| formula | space group | case | theory | V/N [Å^3/atom] | expt. |
|---|---|---|---|---|---|
| K₂PtC₂ | P-3m1 | - | PET-OMAD-S (machine-learned potential) | 23.3 | - |
| Ti₂ON₂ | Ibca | - | r²SCANh | 10.4 | - |
| Ge3Si | P-4m2 | -3% biaxial strain in the (001) plane | Tersoff (force field) | 21.1 | - |
| NaZnSi₃ | I4mm | - | DFT-r2SCAN | 17.8 | - |
| CoPt₂Si₆ | P-3m1 | - | PET-OMat-S (machine-learned potential) | 15.1 | - |
| Y3Ag4Ge4 | Immm | - | DFT-r2SCAN | 20.1 | - |
| Tl2CuFeF6 | I4/mmm | - | r²SCAN+U | 14.9 | - |
| LiSb₅S₈ | P-1 | - | r²SCAN+rVV10 | 24.2 | - |
| δ-AuSn | P6₃/mmc | at 2 GPa | DFT-PBEsol | 22.1 | AuSn (P63/mmc) at ambient pressure: volume 22.35 Å³/atom (diffraction) |
| TiWMoNi | F-43m | - | DFT-PBEsol | 14.3 | - |
| InBPSb | R3m | - | r²SCAN+rVV10 | 21.7 | - |
| fcc Pt | - | - | PET-MAD-S 1.6 (machine-learned potential) | 15.4 | volume 15.09 Å³/atom (diffraction) |